Computed values

Q: What does PBEsol+DMFT give for Zn2WTi3 [P4/mmm]?
A: The electronic heat capacity coefficient γ is 12.120 mJ/(mol K²).

Q: What does DFT (r2SCAN) give for L12 InNi3?
A: The energy above hull is 71 meV/atom, the cohesive energy is 4.13 eV/atom, the states at Fermi level is 0.67 per eV per atom, the unenhanced Sommerfeld coefficient is 6.32 mJ/(mol K²) and the density is 9.55 g/cm³.
In experiments on InNi3 (P63/mmc), the Sommerfeld coefficient is 51.6 mJ/(mol K²) (with the phonons' share taken from Ni₃Sn, at a low temperature, from the heat capacity, on a sintered polycrystal).

Task: estimate the PET-OMAD-S (machine-learned potential) result for Zr2S [P6_3/mmc].
Answer: lowest optical phonon at the zone centre (negative if imaginary) 66.88 cm⁻¹, mean linear thermal expansion coefficient at 300 K 6.923 10⁻⁶/K, thermal expansion coefficient across the c axis at 300 K 7.741 10⁻⁶/K, thermal expansion coefficient along the c axis at 300 K 5.288 10⁻⁶/K, mean Grüneisen parameter at 300 K 1.168 and heat capacity at constant pressure at 300 K 69.33 J/(mol K)

Task: estimate the PBEsol+DMFT result for ZnCo2Nb [Fm-3m] (under biaxial strain of -1.2% in the (001) plane).
Answer: electronic heat capacity coefficient γ 15.856 mJ/(mol K²)